{"formula": "orthorhombic Sc2CoNiGa4", "sg": "No. 38", "xc": "r²SCAN", "colour parameter L*": 76, "a* (CIELAB colour)": 1, "b* (CIELAB color)": 2, "colour coordinate C* (CIELAB)": 2}
{"formula": "tetragonal PdSe", "sg": "No. 131", "xc": "r²SCAN", "cell volume per atom [Å^3/atom]": 21.9, "expt.": "PdSe (P42/mbc): volume 19.50 Å³/atom (153 K, diffraction)"}
{"formula": "FeCo7", "sg": "Cmmm", "xc": "PET-OMat-S (machine-learned potential)", "cell volume per atom [Å^3/atom]": 11.0}
{"formula": "monoclinic Ba2Ru2Si2C", "sg": "No. 12", "xc": "r²SCAN", "electric field gradient Vzz at Ba [×10²¹ V/m²]": -4.77, "EFG asymmetry parameter η at the Ba site": 0.40, "magnitude of e²qQ/h at the Ba site [MHz]": 27.2, "highest Ba NQR frequency [MHz]": 14.0, "electric field gradient Vzz at Ru [×10²¹ V/m²]": 3.74, "EFG asymmetry parameter η at the Ru site": 0.88}
{"formula": "monoclinic KFe2(HSeO3)(SeO3)3", "sg": "No. 3", "xc": "r²SCAN+U", "stiffness matrix element C44 [GPa]": 31.8, "stiffness matrix element C55 [GPa]": 16.1, "stiffness matrix element C66 [GPa]": 23.6, "stiffness matrix element C15 [GPa]": -3.3, "stiffness matrix element C25 [GPa]": -1.0, "stiffness matrix element C35 [GPa]": -5.4}
{"formula": "monoclinic RuOF2", "sg": "No. 14", "xc": "r²SCAN", "ruthenium 4d occupation number per atom": 5.8, "band center ε_4d − E_VBM of occupied Ru states [eV]": -3.43, "oxygen 2p occupation number per atom": 4.6, "band center ε_2p − E_VBM of occupied O states [eV]": -4.74, "fluorine 2p occupation number per atom": 5.5, "band center ε_2p − E_VBM of occupied F states [eV]": -5.24}
{"formula": "triclinic CuV2O6", "sg": "No. 2", "xc": "r²SCAN", "stiffness matrix element C24 [GPa]": 31.0, "stiffness matrix element C25 [GPa]": 2.1, "stiffness matrix element C26 [GPa]": 14.3, "stiffness matrix element C34 [GPa]": 42.2, "stiffness matrix element C35 [GPa]": -20.3, "stiffness matrix element C36 [GPa]": -10.2}
{"formula": "monoclinic LuSbI6", "sg": "No. 5", "case": "nanosheet, number of layers: 1", "xc": "r²SCAN+D4", "formation energy [eV/atom]": -1.17}
{"formula": "cubic Ag3AuTe2", "sg": "No. 214", "xc": "r²SCAN", "K0 [GPa]": 46, "expt.": "bulk modulus 52 GPa (cubic petzite, powder, high-pressure XRD)"}
{"formula": "orthorhombic La2Mg4NiAu", "sg": "No. 38", "xc": "r²SCAN", "absorptive part of the interband relative permittivity at 3 eV": 8.9, "absorptive part of the interband relative permittivity at 5 eV": 4.4}
{"formula": "hexagonal SrMgAl4", "sg": "No. 191", "case": "lattice parameters set to SrMgGa4 values", "xc": "HSE", "DOS within ~0.2 eV of EF [states/eV per atom]": 0.382}
{"formula": "hexagonal Mn4AuGeN2", "sg": "No. 187", "xc": "r²SCAN", "germanium 4p occupation number per atom": 2.9, "occupied Ge 4p band center relative to the Fermi level [eV]": -4.09, "nitrogen 2p occupation number per atom": 4.4, "occupied N 2p band center relative to the Fermi level [eV]": -5.34}